Simulation summary

- Ga2BN2As [Imm2]: DFT-HSE06 B0 169 GPa
- RhCu4 [I4/mmm]: PET-MAD-S 1.6 (machine-learned potential) B0 151 GPa
- LaAgPt2Al2 [Cccm]: PET-OMat-S (machine-learned potential) B0 118 GPa
- CaCu2Ga2 [P4/nmm]: DFT-r2SCAN B0 79 GPa
- Sc2HfIn [P4/mmm]: DFT-r2SCAN B0 78 GPa
- CrZrTaC3 [Imm2]: SevenNet-0 (machine-learned potential) B0 247 GPa
- Sc3Zn [Immm]: DFT-r2SCAN B0 65 GPa
- SrIn(BO3)2 [R-3]: DFT-r2SCAN B0 101 GPa
- CoSn(PO4)2 [P21/m]: r2SCAN+U B0 50 GPa
- MgAgCu2 [I4/mmm]: MACE-MPA-0 (machine-learned potential) B0 86 GPa
- Mg3IrPd2Ga3 [P-62m]: DFT-r2SCAN B0 108 GPa
- Ti4Mn5NiGe2 [Amm2]: DFT-r2SCAN B0 106 GPa
- Ru2Ir3Ag [P4/mmm]: MACE-MPA-0 (machine-learned potential) B0 255 GPa
- ZnMn(CO3)2 [R-3]: r2SCAN+U B0 123 GPa
- AgInSnS4 [Imma]: r2SCAN+rVV10 B0 74 GPa
- Sc2OS [R3m]: DFT-r2SCAN B0 132 GPa
- Sr2LaTaO6 [R-3]: DFT-PBEsol B0 128 GPa
- La2Y3S4 [C2/m]: DFT-r2SCAN B0 75 GPa
- TaAs [Fm-3m]: DFT-PBEsol B0 170 GPa
- FeIn3Ti2O10 [P21]: r2SCAN+U B0 195 GPa
- MnHf2MoN2 [P4mm]: DFT-r2SCAN B0 194 GPa
- alpha-ZnP2O6 [C2/c]: DFT-r2SCAN B0 86 GPa
- Y2MnFeO6 [P21/c]: r2SCAN+U B0 186 GPa
- CoNi2 [Pm]: DFT-r2SCAN B0 221 GPa
- Ca3Co2Si4O14 [Cm]: r2SCAN+U B0 78 GPa
- filled skutterudite PrRu4P12: DFT-r2SCAN B0 174 GPa [measured: bulk modulus = 207 GPa (give or take 12, at room temperature, by x-ray diffraction under pressure, on a powder)]
- BaMgAg2 [R-3m]: DFT-r2SCAN B0 35 GPa
- ordered Hf0.5Ti0.5Mo3 [Cmmm]: MACE-MPA-0 (machine-learned potential) B0 238 GPa
- LiTa6O15 [Pmc21]: DFT-r2SCAN B0 178 GPa
- Hf4GaC2Te [P-6m2]: PET-OMat-S (machine-learned potential) B0 135 GPa
- löllingite-type RuAs2: r2SCAN+rVV10 B0 168 GPa
- NiO2 [P63mc]: r2SCAN+U+rVV10 B0 86 GPa